According to revPBE, trigonal ZnCdSSe [P3m1] has a calculated VBM–CBM gap of 0.70 eV. As measured, Cd0.5Zn0.5S0.5Se0.5 (wurtzite, P63mc) has a band gap of 2.45 eV (film, 300 K, optical transmission).
At the HSE06 level, orthorhombic ThGeTe [Pnma] shows a calculated VBM–CBM gap of 0.00 eV.
At the PBEsol level, monoclinic SnSiSe4 [C2] shows a calculated VBM–CBM gap of 0.96 eV.
At the LAK level, the (111) facet of pyrite-type magnesium ditelluride (8.2 Å thick) shows a calculated VBM–CBM gap of 0.00 eV.
According to LDA, the (10-10) surface of NaLi2H3 [P-3m1] (10.5 Å film) has a calculated VBM–CBM gap of 2.43 eV.
At the r²SCAN level, orthorhombic rubidium strontium magnesium iodide (Rb2SrMgI6) [Cmc21] shows a calculated VBM–CBM gap of 4.21 eV.
At the GW (G₀W₀@PBE) level, half-Heusler NiScSb [F-43m] ((001)-plane biaxial strain: +1.5%) shows a calculated VBM–CBM gap of 0.54 eV. Measurements on unstrained NiScSb (F-43m) find a band gap of 0.38 eV (Arrhenius fit of resistivity).
According to PBEsol, RuIr [P4/mmm] (on the lattice of NbIr) has a calculated VBM–CBM gap of 0.00 eV.
According to r²SCAN, monoclinic yttrium scandium aluminum nitride (YSc2AlN4) [Cm] has a calculated VBM–CBM gap of 0.82 eV.
At the r²SCAN level, tetragonal InBSb2 [P-4m2] ((001)-plane biaxial strain: +2%, cell clamped out of plane) shows a calculated VBM–CBM gap of 0.00 eV.
At the HSE06 level, InAlTe3 [Cc] shows a calculated VBM–CBM gap of 1.84 eV.
At the PBE level, rhombohedral Tl3SbS3 [R3m] shows a calculated VBM–CBM gap of 0.59 eV. In experiments on Tl3SbS3 (R3m), the band gap is 1.48 eV (direct).
According to B3LYP, scheelite-type potassium tetraoxotechnetate(VII) has a calculated VBM–CBM gap of 5.09 eV.
According to LDA, tetragonal platinum aluminum phosphide (Pt5AlP) [P4/mmm] has a calculated VBM–CBM gap of 0.00 eV.
At the r²SCAN level, orthorhombic lutetium aluminum oxide (Lu3AlO6) [Cmc21] shows a calculated VBM–CBM gap of 4.67 eV.
According to r²SCAN, orthorhombic ZnSi3P2 [Imm2] has a calculated VBM–CBM gap of 0.00 eV.
According to HSE06, triclinic zinc hafnium tantalum oxide (Zn2Hf3Ta2O13) [P1] has a calculated VBM–CBM gap of 5.04 eV.
According to LDA, tetragonal Al2GaBN4 [I-42m] ((100)-plane biaxial strain: +1.6%) has a calculated VBM–CBM gap of 3.00 eV.
According to HSE06, tetragonal intermetallic Ta2OsPdSn2 [P-4m2] has a calculated VBM–CBM gap of 0.70 eV.
At the GW (G₀W₀@PBEsol) level, wurtzite boron nitride ((11-20)-plane biaxial strain: +0.8%) shows a calculated VBM–CBM gap of 6.68 eV. In experiments on unstrained BN (phase not stated), the band gap is 6.4 eV (300 K, indirect).
At the HSE06 level, cubic Hf3SiN4 [Pm-3m] shows a calculated VBM–CBM gap of 0.00 eV.
At the HSE06 level, AgZnAsS4 [I-4] shows a calculated VBM–CBM gap of 2.72 eV.
According to HSE06, columbite-type calcium metaniobate has a calculated VBM–CBM gap of 5.29 eV.
At the LDA level, a freestanding sheet of orthorhombic tungsten vanadium sulfide (WVS4) [Pmmn] (2-layer stack) shows a calculated VBM–CBM gap of 0.00 eV.